Computed values

crystal  space group  system  experiment  functional  remark  maximum zone-center phonon frequency (no LO-TO splitting) [1/cm]
PtPdIn  C2/m  sheared by +3.6% between the [010] and [001] axes  -  DFT-PBEsol  without LO-TO splitting  194
ScFeC2  P4/nmm  -  -  DFT-r2SCAN  without LO-TO splitting  1273
m-LaVO4  -  -  highest zone-centre phonon 874.1 cm⁻¹ (monoclinic monazite, powder, 300 K, Raman spectroscopy)  BLYP  without LO-TO splitting  849
ZnTiN2  P3m1  -  -  DFT-r2SCAN  without LO-TO splitting  712
ordered Ba0.5Sr0.5NbO3  Fm-3m  at a pressure of 10 GPa  -  DFT-PBEsol  without LO-TO splitting  809
Mo2Ag2Cu  I4mm  -  -  MACE-MPA-0 (machine-learned potential)  without LO-TO splitting  194
Hf2PbSiO8  Cmm2  -  -  DFT-PBEsol  without LO-TO splitting  782
WSeTe  Pm  -  -  rVV10  without LO-TO splitting  264